Simulation summary

| formula | symmetry | system | observed | theory | remark | result |
|---|---|---|---|---|---|---|
| W2Te3Se | Pm, no. 6 | 300 K | - | r²SCAN+rVV10 | - | median mean free path (MFP) of heat-conducting phonons 65 nm; median group velocity of heat-carrying phonons 2.1 km/s; median phonon lifetime (heat-carrying modes) 23 ps |
| Fe3Ga | Cmcm | - | - | PBEsol+DMFT | - | largest local d moment surviving at long times in the paramagnet 1.468 Bohr magnetons; largest unscreened (instantaneous) d-shell local moment 2.186 Bohr magnetons; QP mass enhancement 3.848 |
| Pb2SnZnS4 | P4/mmm | - | - | GGA-PBEsol | doubtful: the gap is so narrow that the bands may be crossed or inverted | calculated minimum direct energy gap 0.072 eV |
| MoP | P-6m2 | - | highest zone-centre phonon = 409 cm⁻¹ (single crystal, Raman at room temperature) | r²SCAN | without LO-TO splitting | ω_max(Γ) 410 cm^-1 |
| NiAs-type MnSb | - | - | - | r²SCAN | - | reflection dip wavelength λ_dip 580 nm; dip reflectivity R_dip 49 % |
| defect chalcopyrite HgAl2Se4 | I-4 | Hg vacancy | - | r²SCAN with HSE06 band edges | further charges may be stable | ε(1-/2-) − E_v 1.30 eV; E_c − ε(1-/2-) 1.11 eV |
| CsLuScF7 | Amm2, no. 38 | - | - | GGA-PBEsol | - | average high-frequency dielectric constant 2.487; mean long-wavelength refractive index 1.577 |
| K2Y4Cu4Se9 | C2/m, no. 12 | 300 K | - | r²SCAN | - | frequency below which phonons contribute 50% of κ_L 35 cm^-1; frequency below which phonons contribute 90% of κ_L 103 cm^-1 |
| shandite-type Co3InSnS2 | - | bromine-on-sulfur substitution (BrS), at the chemical potential limit most favorable to the defect | - | r²SCAN with HSE06 band edges | - | formation energy at the VBM for charge state +1 1.24 eV; formation energy at the VBM for charge state 0 1.95 eV |
| monolayer MoS2 channel with an a-Ti0.8Hf0.2O2 dielectric | - | - | - | r²SCAN with hybrid band edges | a learned potential made the glass; this method failed its lab check | hole tunneling barrier 2.063 eV |
| SrGeV2O8 | C2/m | - | - | GGA-PBEsol | doubtful | CBM effective mass 2.84 m₀ |
| Cs5Cd2Tl11 | Amm2, no. 38 | - | - | r²SCAN | - | mean Bader basin volume V_Bader of Cs 46.4 Å3; mean Bader basin volume V_Bader of Cd 21.9 Å3; mean Bader basin volume V_Bader of Tl 38.9 Å3 |
| Li8As2Po | Immm, no. 71 | - | - | r²SCAN+SOC | - | valence-band spin splitting Δ_v 0.00 meV; spin-splitting coefficient α_VB 0.00 eV Å; CB spin splitting 0.00 meV; SOC-induced spin-splitting parameter α (conduction band) 0.00 eV Å |
| CeMnAsO | P4/nmm, no. 129 | - | - | r²SCAN | - | cell volume per atom 18.5 Å³/atom |
| non-crystalline Pb0.5Ta0.5O1.75 | - | - | - | r²SCAN+rVV10 | a learned potential made the glass | glass-limit thermal conductivity at 300 K from Cahill's formula 0.47 W/mK; high-T Cahill-Watson-Pohl minimum thermal conductivity 0.48 W/mK; compressional wave velocity 2.75 km/s; shear-wave velocity V_S 1.45 km/s |
| Sb6MoO12 | R-3, no. 148 | - | - | PBEsol0 | - | calculated minimum direct energy gap 3.653 eV; G_VRH 14.78 GPa; Young's modulus (Voigt–Reuss–Hill average) 37.28 GPa; elastic stiffness c11 36.77 GPa; elastic stiffness c12 15.46 GPa; elastic stiffness c13 9.72 GPa |
| Ba2ZrMoO6 | I4/mmm, no. 139 | - | - | r²SCAN+U | - | one-dimensional rms displacement of Ba atoms at 298 K 0.079 angstrom; one-dimensional rms displacement of Zr atoms at 298 K 0.055 angstrom; one-dimensional rms displacement of Mo atoms at 298 K 0.051 angstrom; one-dimensional rms displacement of O atoms at 298 K 0.087 angstrom |
| Ta3Nb2Al | Cmmm, no. 65 | - | - | r²SCAN | - | electric field gradient V_zz at Nb -3.37 ×10²¹ V/m²; η_Q(Nb) 0.44; Nb NQCC (absolute value) 26.0 MHz; highest pure quadrupole resonance frequency of niobium 4.27 MHz; electric field gradient V_zz at Al 0.76 ×10²¹ V/m²; η_Q(Al) 0.86 |
| Rb2Pd3HfS6 | Fmmm, no. 69 | - | - | r²SCAN | - | energy above the ground-state hull 0.0 meV/atom; cohesive energy E_c 4.32 eV/atom; density ρ 4.85 g cm⁻³; formation energy with SOC -1.165 eV/atom |
| NbV5AuSn | Pmm2 | - | - | r²SCAN | - | density ρ 8.70 g cm⁻³; ΔE vs. competing phases 41 meV/atom; cohesive energy E_c 4.67 eV/atom; DOS at the Fermi level 0.65 per eV per atom |
| Na3Mn2SbO6 (10-1) | C2/m, no. 12 | terminated by O over Na3Mn2SbO4 | - | r²SCAN+U | - | occupied surface-state energy referenced to the valence band top 0.31 eV; E_CBM − E_SS (lowest unoccupied surface state) 0.36 eV; direction-averaged surface stress (tensile positive) 1.6 N/m |
| Mg2GeSiAs4 | I-4, no. 82 | - | - | r²SCAN+rVV10 | - | calculated energy band gap 1.41 eV |
| K2SbF5 | P21/c, no. 14 | - | - | r²SCAN | - | energy above the ground-state hull 0.0 meV/atom; cohesive energy E_c 3.91 eV/atom; density ρ 3.55 g cm⁻³; formation energy with SOC -2.824 eV/atom |
| CeSF | P4/nmm, no. 129 | - | - | DFT-LDA | - | net magnetic moment μ 0.29 μB/atom |